crystal; space group; system; theory; remark; calculated smallest direct gap [eV]; observed
alpha-GeTe; -; at 3 gigapascals; B3LYP; doubtful: the step to a band edge, which was taken from another method's bands, may not hold here; 0.913; -
NaH; Fm-3m, cubic; at 6 gigapascals; PBE; -; 5.014; -
MgO; Fm-3m, cubic; biaxially strained by -1% in the (001) plane; HSE06; -; 6.544; unstrained MgO (rock salt, Fm-3m): band gap 7.83 eV
cubic BaF2; -; +2.4% uniaxial deformation along [001], cell otherwise fixed; B3LYP; -; 9.054; unstrained BaF2 (fluorite, Fm-3m): smallest direct gap 11.0 eV (single crystal, Γ15-Γ1 interband transition, above exciton peak, reflection spectra)
antifluorite Rb2S; Fm-3m; +2.25% uniaxial strain along [001]; PBEsol; -; 2.418; -
Na3As-type Na3Sb; -; biaxially strained by -2% in the (0001) plane; PBE0@PBE; -; 1.676; Na3Sb (hexagonal, Na3As type, P63/mmc): band gap 1.1 eV (n-type)
wurtzite CdTe; P63mc; at 3 GPa; HSE06@PBE; -; 1.600; CdTe (P63mc): band gap 1.47 eV (film, UV-Vis absorption)
ordered In0.5Al0.5N; R3m, rhombohedral; biaxially strained by +1% in the (0001) plane; PBEsol; -; 0.815; In0.5Al0.5N (alloy, wurtzite, P63mc): optical gap 2.56 eV (film, sputtered on sapphire, degenerate n-type 10^20-10^21 cm-3, Burstein-Moss shifted)
zinc-blende BP; F-43m, cubic; uniaxial strain ε = -1.5% along [110]; HSE06; -; 4.121; BP (F-43m): smallest direct gap 4.25 eV (film, photo- and electroreflectance)
Sn2ZrHfPb4O12; Amm2, orthorhombic; biaxially strained by +1% in the (100) plane; HSE06@PBE; -; 3.565; -
zinc-blende CdSe; -; -; PBE; -; 0.486; band gap 1.7 eV (zincblende, 300 K)
ordered Sc0.5Al0.5N; P4/mmm, tetragonal; uniaxial strain ε = +1.2% along [110]; LDA; -; 0.491; -
NbTaSc2O8; P2, monoclinic; uniaxial strain ε = -0.75% along [001]; revTPSS; -; 3.813; -
14H-SiC; P3m1; -; r²SCAN; -; 3.339; SiC (cubic, F-43m): smallest direct gap 6.0 eV (300 K)
ordered In0.5Al0.5Sb; P3m1, trigonal; -; GW (G0W0@PBE); -; 1.018; -
O3-ScNaO2; R-3m, rhombohedral; biaxially strained by +2% in the (0001) plane, cell otherwise fixed; PBE; -; 4.672; -
AlB3N4; Imm2; -; GFN1-xTB (tight binding); doubtful: it relaxed to a cell whose proportions differ from the given one's by over 8%; 1.500; -
ordered Sn0.25Si0.75; P3m1, trigonal; biaxially strained by +2% in the (0001) plane, cell otherwise fixed; LAK; -; 0.396; -
Al2ScYN4; R-3m, rhombohedral; -; r²SCAN; -; 2.043; -